Computed values

Formula	Space group	System	Method	Remark	Result	measured
Zr2IrGa8	P4/mmm	-	DFT-r2SCAN	-	imaginary part of the interband dielectric function at 3 eV 17; imaginary part of the interband dielectric function at 5 eV 12	-
Na5Mo2F13	C2/m	-	r2SCAN+U	-	volume 12.8 Å3/atom	-
Ba2CdS2I2	I4/mmm	-	r2SCAN+rVV10	-	electron mass m* in the basal (ab) plane 0.29 m_0; electron effective mass along c 0.59 m_0	-
Ba2Cu3O4F2	I4/mmm	-	DFT-r2SCAN	may be too low, without LO-TO splitting	maximum phonon frequency 616 cm^-1	-
Li4NiMoO6	C2	-	r2SCAN+U	-	CBM effective mass 2.40 m_0	-
AgScHfS4	Imma	-	DFT-r2SCAN	-	band-gap shift per unit pressure -37.5 meV/GPa; calculated V(dE_g/dV) 2.87 eV; calculated a_V (lowest direct gap) 2.87 eV; bulk modulus of elasticity 76.5 GPa	-
Sc5Ir6In	Immm	-	DFT-r2SCAN	-	bandwidth of hyperbolic dispersion 0.00 eV; mean imaginary part of the interband dielectric function from 800 to 2500 nm 67	-
NbPd3(112)/CaMg2Sb2(0001) junction, coincidence cell 3	-	-	r2SCAN+rVV10	this method failed a lab check: work of separation	ideal work of separation 1.74 J/m2	-
ordered Ga0.5Al0.5Sb	I-42d	-	r2SCAN+rVV10	-	percent a-axis strain at 1% volumetric strain 0.34; percent expansion of the c axis for 1% volume expansion 0.33	-
Ca3GeBr8	R-3m	-	r2SCAN+rVV10	-	energy above the convex hull 5 meV atom⁻¹; cohesive energy 3.74 eV per atom; mass density 3.66 g/cm^3	-
MgHg4Zn2S7	Imm2	-	DFT-PBEsol	-	calculated E_gap 0.34 eV	-
NaScAs2O7	C2	(001) in-plane biaxial strain of +2%, no out-of-plane cell relaxation	DFT-r2SCAN	-	calculated E_gap 4.28 eV	-
Cu2O	Pn-3m	Na on Cu's site next to a vacancy of O	DFT-HSE06	-	binding energy E_b (> 0 is attractive) for (Na_Cu–V_O)^{×} formed from Na_Cu^{×} + V_O^{×} -0.34 eV	-
Ta3Ni2Si	Fd-3m	-	DFT-r2SCAN	-	imaginary part of the interband dielectric function at 0.5 eV 112; imaginary part of the interband dielectric function at 0.75 eV 75; imaginary part of the interband dielectric function at 1 eV 55; imaginary part of the interband dielectric function at 1.25 eV 41; imaginary part of the interband dielectric function at 1.5 eV 31; imaginary part of the interband dielectric function at 2 eV 21	-
La3GeS2	Immm	-	DFT-r2SCAN	-	electronic density of states near the Fermi level (within about 0.4 eV) 0.343 states/eV per atom; highest phonon frequency at q = 0 for the cell used in the calculation 234.8 cm^-1	-
CaZnSi	P63/mmc	-	DFT-r2SCAN	-	resistivity ρ at 300 K 80.0 μΩ·cm	-
TlInBr4	P2/c	-	r2SCAN+rVV10	-	heat of formation -0.98 eV per atom	-
Ca2IrAl3	R-3m	-	DFT-r2SCAN	-	mean Bader charge on calcium atoms 1.30 e; mean Bader charge on iridium atoms -3.12 e; mean Bader charge on aluminum atoms 0.18 e	-
Sr2CaPt9	R-3m	-	DFT-r2SCAN	-	size of the Ca NMR quadrupolar coupling C_Q 3.54 MHz; highest NQR transition frequency for Ca 0.758 MHz	-
EuPtSi	P2_13	-	DFT-r2SCAN	-	d ln μ/d ln V of the magnetic moment μ 0.06; bulk modulus of elasticity 92.8 GPa	-
EuMn2O5	Pbam	-	DFT-HSE06	-	calculated E_gap 2.19 eV	-
Mg4ZnIn3	P4/mmm	-	DFT-r2SCAN	-	R at λ = 450 nm 83 %; R at λ = 550 nm 85 %; R at λ = 633 nm 80 %; R at λ = 650 nm 79 %	-
ZrRhSn(11-21)	P-62m	top layer a half layer of Rh, then 2 Rh and, on the other side, top layer a half layer of Rh, then Sn	DFT-r2SCAN	-	mean surface energy γ 1.44 J/m2; mean surface stress (f_xx + f_yy)/2 (tension positive) 1.8 N/m	-
Li3TaO4	Pmn21	-	DFT-r2SCAN	-	mean Bader charge on lithium atoms 0.90 e; mean Bader charge on tantalum atoms 2.80 e; mean Bader charge on oxygen atoms -1.37 e	-
MgZnCdO3	P1	-	WC	-	energy of mixing ΔE_mix (reference states: MgZn2O3 and MgCd2O3, both in space group Cc) 7.559 meV atom⁻¹	-
Rb2SrPbBr6	P21/c	-	r2SCAN+rVV10	-	size of the Sr NMR quadrupolar coupling C_Q 6.94 MHz; highest NQR transition frequency for Sr 1.15 MHz; EFG tensor eigenvalue V_zz for Pb 2.92 ×10²¹ V/m²; Pb quadrupolar asymmetry parameter η_Q 0.51	-
La2RuPtSi6	Amm2	-	PET-OMat-S (machine-learned potential)	-	volume 18.4 Å3/atom	-
La3CO2	Immm	-	DFT-r2SCAN	-	O 2p electron count per atom (filled states) 4.8; occupied O 2p band centre relative to E_F -4.67 eV	-
AgCuSc2O4	P-6m2	-	DFT-r2SCAN	-	calculated E_gap 2.01 eV	-
film of CoSi2 on Si(110), with interfacial Zn	-	-	DFT-r2SCAN	-	interfacial energy 1.19 J/m2	-
BaCeCuSeS2	Cmcm	-	r2SCAN+rVV10	-	centroid of the occupied Cu 3d PDOS (E_VBM = 0) -2.77 eV; Se 4p electron count per atom (filled states) 4.9; centroid of the occupied Se 4p PDOS (E_VBM = 0) -3.76 eV; S 3p electron count per atom (filled states) 4.9; centroid of the occupied S 3p PDOS (E_VBM = 0) -3.52 eV	-
3R-WS2	R3m	ε_[1-100] = +2.4%, uniaxial	rev-vdW-DF2	without LO-TO splitting	ω_max(Γ) 421 cm^-1	unstrained WS2 (P63/mmc): highest zone-centre phonon 438.3 cm⁻¹ (powder, 300 K, infrared reflectance)